CsSrBi (P4/nmm, tetragonal) was studied in GGA-PBEsol, where its volume equals 48 Å3/atom.
Fe2Ni3Pd4 (C2/m) was studied in r2SCAN meta-GGA, where its Fe 3d partial density of states at the Fermi level per eV per Fe atom equals 0.92, its Ni 3d partial density of states at the Fermi level per eV per Ni atom equals 1.06 and its Pd 4d partial density of states at the Fermi level per eV per Pd atom equals 0.44.
Y<sub>4</sub>BiS<sub>2</sub> (Cmcm, orthorhombic) was studied in r2SCAN+rVV10, where its imaginary dielectric function ε<sub>2</sub> (interband only) at 3 eV equals 7.0 and its imaginary dielectric function ε<sub>2</sub> (interband only) at 5 eV equals 6.5.
TlAgTe<sub>2</sub> (I-4m2, tetragonal) was studied in SCAN, where its volume equals 29 Å3/atom. Experiment gives it a volume of 29.23 Å³/atom (diffraction).
CsK<sub>2</sub>At<sub>3</sub> (P-3m1, trigonal) was studied in r2SCAN+rVV10, where its principal component of the electric field gradient at the cesium site equals -3.25 ×10²¹ V/m², its Cs-site field-gradient asymmetry parameter equals 0.00, its Cs quadrupolar coupling constant C<sub>Q</sub> (absolute value) equals 0.269 MHz, its highest ν<sub>NQR</sub>(Cs) equals 0.058 MHz, its principal component of the electric field gradient at the potassium site equals 0.22 ×10²¹ V/m² and its K-site field-gradient asymmetry parameter equals 0.00.
Cu<sub>2</sub>GeSSe<sub>2</sub> (Imm2, orthorhombic) was studied in GGA-PBEsol, where its electronic density of states near the Fermi level (within about 0.2 eV) equals 0.184 states/eV per atom, its G<sub>VRH</sub> equals 28.84 GPa, its E<sub>Hill</sub> equals 76.66 GPa, its VRH Poisson's ratio equals 0.329, its longitudinal sound velocity v<sub>l</sub> (polycrystalline) equals 4.588 km/s and its polycrystalline transverse sound velocity equals 2.316 km/s.
Within r2SCAN meta-GGA, Y<sub>2</sub>CoAl<sub>4</sub>Si<sub>2</sub> (I4/mmm, tetragonal) is found to have a principal component of the electric field gradient at the yttrium site of 1.80 ×10²¹ V/m², an Y-site field-gradient asymmetry parameter of 0.00, a principal component of the electric field gradient at the cobalt site of 2.17 ×10²¹ V/m², a Co-site field-gradient asymmetry parameter of 0.00, a Co quadrupolar coupling constant C<sub>Q</sub> (absolute value) of 22.1 MHz and a highest ν<sub>NQR</sub>(Co) of 4.73 MHz.
Within r2SCAN+rVV10, RaTe<sub>2</sub> (C2/c, monoclinic) is found to have a principal component of the electric field gradient at the radium site of -5.19 ×10²¹ V/m², a Ra-site field-gradient asymmetry parameter of 0.52, a principal component of the electric field gradient at the tellurium site of 78.7 ×10²¹ V/m² and a Te-site field-gradient asymmetry parameter of 0.13.
In7RhGeO8 (F-43m) was studied in r2SCAN meta-GGA, where its DOS effective mass m<sub>d</sub>* of the conduction band equals 0.18 m₀, its effective density of states in the conduction band at 300 K equals 1.9e+18 cm^-3, its energy separation to the next conduction band equals 2.49 eV, its hole effective mass m<sub>h</sub>* equals 4.8 m₀, its hole density-of-states effective mass equals 25 m₀ and its effective density of states in the valence band at 300 K equals 3.2e+21 cm^-3.
PtTl<sub>2</sub> (I4/mcm, tetragonal) was studied in r2SCAN meta-GGA, where its optical dielectric constant (real part, 633 nm) equals -14 and its imaginary part of the dielectric function at 633 nm equals 17.
C<sub>10</sub>H<sub>13</sub>NO<sub>4</sub> (P-1, triclinic) was studied in r2SCAN+rVV10, where its energy above the convex hull equals 155 meV per atom, its cohesive energy of the solid equals 4.80 eV atom⁻¹ and its crystallographic density D<sub>x</sub> equals 1.50 g/cc.
Cu<sub>3</sub>ZrSe<sub>4</sub> (Amm2, orthorhombic) was studied in r2SCAN meta-GGA, where its average interband ε₂ between 800 and 2500 nm equals 6.0.
Na2RhTeO6 (R3) was studied in r2SCAN shifted to the HSE06 gap, where its ordinary index n<sub>o</sub> at 589 nm (E ⊥ c) equals 2.80 and its refractive index for 589 nm light polarised parallel to the c-axis equals 2.12.
Within r2SCAN+rVV10, Xe(111) (Fm-3m) on Ge<sub>2</sub>Sb<sub>2</sub>Te<sub>5</sub>(0001) (P-3m1) is found to have a separation work of 0.179 J/m^2, a minimum atom–atom distance between film and substrate of 4.35 Å and an interface dipole (ID) of -0.137 eV.
Within r2SCAN meta-GGA, Ag2TiF7 (C2/c) is found to have a net spin moment of 0.0 μB/atom.
Within r2SCAN meta-GGA, Zn<sub>3</sub>BeSe<sub>4</sub> (P-43m, cubic) is found to have a largest eigenvalue of κ<sub>lat</sub> (r2SCAN, phonon BTE, T = 300 K) of 15.96 W m⁻¹ K⁻¹.
Within HSE06 hybrid DFT, Cu<sub>2</sub>ZnSnS<sub>2</sub>Te<sub>2</sub> (Fmm2, orthorhombic) (2 GPa) is found to have a theoretical lowest direct bandgap of 0.569 eV.
Within r2SCAN+rVV10, TiICl3 (P21/m) is found to have an effective mass of electrons of 5.50 m₀.
Within r2SCAN meta-GGA, a randomly substituted solid solution of Ba<sub>4</sub>Nb<sub>1.75</sub>Ta<sub>0.25</sub>O<sub>9</sub> (P6<sub>3</sub>/m, hexagonal) is found to have an average Nb–O nearest-neighbor distance of 2.03 Å and an average Ta–O nearest-neighbor distance of 2.02 Å.
Bi<sub>8</sub>Te<sub>3</sub> (R-3m, rhombohedral) was studied in r2SCAN+rVV10, where its optical dielectric constant (real part, 633 nm) equals 0.81 and its imaginary part of the dielectric function at 633 nm equals 52.
Within r2SCAN + spin-orbit coupling, n-type carriers in PdSnSe<sub>3</sub> (C2/m, monoclinic) (remark: The undoped crystal's own electrons and holes change the coefficient by 10 μV/K or more up to 10¹⁸ per cm³ at 900 K, and the second set's often at heavier doping and lower temperature too. Those values hang on the gap, and on giving electrons and holes the same relaxation time. r2SCAN usually makes a gap too narrow) is found to have a S (900 K, doping 1e+18 cm⁻³) of -471 μV/K, a S (900 K, doping 1e+19 cm⁻³) of -413 μV/K, a S (900 K, doping 1e+20 cm⁻³) of -231 μV/K and a S (900 K, doping 1e+21 cm⁻³) of -108 μV/K.
NiFeF4 (Pnc2) was studied in r2SCAN+U shifted to the HSE06 gap, where its RI (long-wavelength limit) equals 1.56, its ion-clamped dielectric constant equals 2.43, its index of refraction n for 589 nm light equals 1.57, its long-wavelength refractive-index anisotropy equals 0.020, its birefringence at 589 nm equals 0.021 and its constringence equals 55.
Within r2SCAN meta-GGA, CaAgAl2 (R-3m) is found to have a density of states at the Fermi level of 0.36 per eV per atom.
CrPt<sub>7</sub> (I4/mmm, tetragonal) (uniaxial [001] strain of +1.5%) was studied in N12, where its electronic density of states near the Fermi level (within about 0.2 eV) equals 1.450 states/eV per atom, its spin polarisation near the Fermi level equals 31.46 % and its largest single-site spin moment (m<sub>max</sub>) equals 2.451 Bohr magnetons.